DFT results

r²SCAN+U run on KMnCl3·2H2O (P-1) finished: absolute value of the nuclear quadrupole coupling constant of manganese = 13.4 MHz, highest NQR transition frequency for Mn = 3.93 MHz
MACE-MPA-0 (machine-learned potential) run on Cu1 Ga1 Se4 Sn1 (I-4) finished: volume per atom = 26 Å³ per atom
SevenNet-0 (machine-learned potential) run on AlPO2S2 (P1) (remark: without LO-TO splitting) finished: ω_max(Γ) = 969 cm-1
HSE06 run on Al1 Cd1 Na1 S1 Se3 Zn1 (P1) finished: volume per atom = 25 Å³ per atom
HSE06 run on orthorhombic BiSbSe3 (Pnma), F on Se's site, site 4c at 0.37 0.25 0.56 finished: trap level Et − Ev (0/+1) = 1.34 eV, trap depth Ec − Et (0/+1) = 0.00 eV
r²SCAN run on Rh0.25Mn0.75Sn2 (I4/mcm), randomly mixed alloy finished: heat of mixing = 5.7 meV per atom, interaction parameter Ω = 0.092 eV per shared site, mass density = 8.13 g cm⁻³, volume in excess of the Vegard's law prediction = 0.0 %
AM05 run on Cu2 Sb1 (Fm-3m) finished: volume per atom = 18 Å³ per atom [experiment: Cu2 Sb1 (P4/nmm): volume = 16.28 Å³/atom (diffraction)]
r²SCAN+rVV10 run on As2 Ca2 Mg1 (Cmc2_1) finished: mh* along c = 0.58 m_0, hole mass along the b-axis = 0.86 m_0, m*h,a = 1.4 m_0
r²SCAN run on C5 Hf16 N3 (R-3m) finished: net magnetic moment μ = 0.0 Bohr magnetons per atom
r²SCAN+rVV10 run on LiInPaSe3 (P21/m) finished: volume per atom = 28 Å³ per atom
r²SCAN + spin-orbit coupling run on Ba3Sb2O6 (P-1), holes (remark: The holes are so heavy that they may hop rather than move in bands, which the calculation assumes) finished: Seebeck coefficient α for a doping density of 1e+18/cm³ at 300 K = 672 uV/K, Seebeck coefficient α for a doping density of 1e+19/cm³ at 300 K = 473 uV/K, Seebeck coefficient α for a doping density of 1e+20/cm³ at 300 K = 275 uV/K, Seebeck coefficient α for a doping density of 1e+21/cm³ at 300 K = 66 uV/K
PBEsol run on Mn (R-3m), +1% biaxial strain in the (0001) plane finished: softest optical mode frequency at q = 0 (negative if unstable) = 123.4 cm-1
r²SCAN run on Ta2GaC MAX phase, +2.4% biaxial strain parallel to (0001) finished: softest optical mode frequency at q = 0 (negative if unstable) = 64.59 cm-1
r²SCAN run on Y6Pd5Zn (Cmmm) finished: minimum yttrium–palladium bond distance d_min = 2.99 Å, minimum yttrium–zinc bond distance d_min = 3.05 Å
r²SCAN run on Ge1 O6 Te2 (P2_1/c), (011) surface, O-terminated, with Te and O beneath finished: energy of occupied surface states above the valence band maximum = 0.26 eV, energy of the lowest unoccupied surface state below the CBM = 0.18 eV, scalar surface stress ½ Tr f (positive if tensile) = 0.8 N/m
r²SCAN run on Bi1 Sn2 Sr5 (I4/mcm) finished: normalized volume derivative of the magnetic moment, (V/M)(dM/dV) = -0.16, bulk modulus (K) = 29.1 GPa
r²SCAN run on Ag8 Ba3 Zn3 (Immm) finished: unscreened free-carrier plasma energy ħω_p = 3.60 eV, lowest principal unscreened plasma frequency = 3.05 eV, energy of the lowest-lying plasmon = 7.72 eV, Q_LSP (−ε′/ε″) at 633 nm = 0.76, solar absorptance αs (opaque) = 32 %, visible transmittance T_vis at a film thickness of 10 nm = 33 %
r²SCAN+rVV10 with HSE06 band edges run on Fd-3m ZnRh2O4(111) on R-3c InF3(01-12) finished: band offset VBM(ZnRh2O4) − VBM(InF3) = 4.41 eV, band offset CBM(ZnRh2O4) − CBM(InF3) = 0.905 eV
r²SCAN+rVV10 run on Cl5 Cs1 Hg2 (P2_1/m) finished: volume per atom = 29 Å³ per atom
PBEsol run on In2 Mg5 Pd1 (I4/mmm) finished: formation enthalpy = -0.2 eV/atom
N12-SX run on Al5 Ir1 La1 (P4/mmm) finished: calculated electronic band gap = 0.0 eV
r²SCAN run on Ag3 Hf1 Sc4 (P4/mmm), (100) surface, terminated by HfAg2 (out of HfAg3), with 4 Sc beneath finished: work function Φ = 3.7 eV
HSE06 + spin-orbit coupling run on Ag1 Ge1 P3 Si1 (Cm), free holes finished: Seebeck coefficient α for a doping density of 1e+18/cm³ at 300 K = 473 uV/K, Seebeck coefficient α for a doping density of 1e+19/cm³ at 300 K = 281 uV/K, Seebeck coefficient α for a doping density of 1e+20/cm³ at 300 K = 112 uV/K, Seebeck coefficient α for a doping density of 1e+21/cm³ at 300 K = 23 uV/K
r²SCAN+U run on La1 Mg1 Mn1 O6 Sn1 (Pc) finished: energy above the convex hull = 127 meV per atom, mass density = 6.00 g cm⁻³, formation energy with SOC = -2.593 eV/atom
r²SCAN run on Au1 Mg3 Zn1 (Imma) finished: DOS at the Fermi level (SOC included) = 0.35 per eV per atom
r²SCAN+U+rVV10 run on Ag1 Br6 Cr1 Na2 (R3) finished: volume per atom = 26 Å³ per atom
r²SCAN+U run on MoO2F (Cm) finished: plasma frequency = 3.17 eV, rms band velocity at the Fermi level = 6.69 ×10⁵ m/s, ρλ = 33.4 ×10⁻¹⁶ Ω m², ωp,min = 0.72 eV, ωp,max = 5.01 eV, resistivity–mean free path product along the best axis = 13.7 ×10⁻¹⁶ Ω m²
r²SCAN run on Ge1 O8 Sn3 (Immm), neutral Li interstitial (Li_i), 24-site supercell finished: maximum displacement of a host atom from its unrelaxed position = 0.219 Å
r²SCAN+rVV10 run on Co1 Ru1 S2 (P-4m2) finished: plasma frequency = 3.60 eV, rms band velocity at the Fermi level = 5.04 ×10⁵ m/s, ρλ = 19.4 ×10⁻¹⁶ Ω m², ωp,min = 1.21 eV, ωp,max = 4.32 eV, resistivity–mean free path product along the best axis = 13.5 ×10⁻¹⁶ Ω m²
r²SCAN run on Au1 Ni1 Pd1 (P4/nmm) finished: avg. Im ε_inter for λ from 800 to 2500 nm = 42
r²SCAN+rVV10 run on In2 Sb1 Te2 (Cm) finished: volume per atom = 36 Å³ per atom
r²SCAN run on Al1 Ga1 N5 Sc3 (R3m), [0001] axis strained uniaxially by +3% finished: softest optical mode frequency at q = 0 (negative if unstable) = 59.72 cm-1, ⟨ε∞⟩ = 5.867, polarization-averaged long-wavelength refractive index = 2.422, optical birefringence (extraordinary minus ordinary) = -0.063